Calculated properties

Crystal  Symmetry  System  Functional  Remark  Result  observed
cubic VRh7  Fm-3m  neutral Rh-on-vanadium antisite, Rh-rich limit, 32-atom supercell  PET-OMat-S (machine-learned potential)  -  ΔEf 0.0 eV  -
BaNd2MnS5  I4/mcm  -  DFT-r2SCAN  -  modulus of rigidity 33.0 GPa; Young's modulus 84.4 GPa; Poisson's coefficient ν 0.28; ρ 4.94 g/cm^3; bulk modulus (K) 63.2 GPa; universal anisotropic index 0.09  -
tetragonal BiThTe  P4/nmm  -  r2SCAN with the coupling to phonons  -  γ (r2SCAN) 4.26 mJ/(mol K²)  -
monoclinic In(TeO3)Cl  P2_1/c  electrons in the conduction band  r2SCAN+SOC  -  Seebeck coefficient at 900 K and a carrier concentration of 1e+18 cm⁻³ -746 uV/K; Seebeck coefficient at 900 K and a carrier concentration of 1e+19 cm⁻³ -548 uV/K; Seebeck coefficient at 900 K and a carrier concentration of 1e+20 cm⁻³ -351 uV/K; Seebeck coefficient at 900 K and a carrier concentration of 1e+21 cm⁻³ -165 uV/K  -
rhombohedral Cu3NiO6  R3  -  r2SCAN+U  -  formation energy per atom -0.7 eV atom⁻¹  -
rhombohedral BiCuS2  R-3m  -  r2SCAN+rVV10  -  NN Cu–S separation 2.10 Å; NN Bi–S separation 2.82 Å  -
monoclinic C8H4F3N  P2_1/c  C monovacancy, 4e (0.28, 0.59, 0.04), μi from equilibrium with the host's decomposition phases  r2SCAN+rVV10 with HSE06 band edges  further charges may be stable  defect formation energy at mid-gap 0.72 eV  -
Zn3BeS4  R3m  -  r2SCAN+rVV10  -  largest principal value of the r2SCAN BTE lattice thermal conductivity tensor at room temperature 21.20 W/(m K)  -
orthorhombic CaC7  Cmmm  -  DFT-r2SCAN  -  ρ 2.45 g/cm^3; energy above the convex hull of competing phases 41 meV/atom; atomisation energy per atom 6.97 eV atom⁻¹; density of states at the Fermi level 0.22 per eV per atom  -
hexagonal CrRhAs  P-62m  -  DFT-r2SCAN  metallic, and in good metals electrons carry most of the heat  K/μ 2.40; longitudinal elastic wave velocity (vl) 5.42 km s⁻¹; S-wave velocity VS 2.81 km s⁻¹; average sound velocity 3.14 km s⁻¹; Debye temperature TD 380 K; theoretical minimum κL 1.0 W/(m K)  Debye temperature = 232 K (single crystal, calorimetric, T^3 term of the low-temperature heat capacity)
monoclinic Ba2Rh2Sb  C2/c  -  r2SCAN+rVV10  -  11 component of the elastic stiffness tensor in Voigt notation 92.0 GPa; 12 component of the elastic stiffness tensor in Voigt notation 46.6 GPa; 13 component of the elastic stiffness tensor in Voigt notation 49.3 GPa; 22 component of the elastic stiffness tensor in Voigt notation 89.3 GPa; 23 component of the elastic stiffness tensor in Voigt notation 47.9 GPa; 33 component of the elastic stiffness tensor in Voigt notation 108 GPa  -
monoclinic CsRbAuSb  P2_1/m  -  DFT-PBEsol  -  compression modulus 16 GPa  -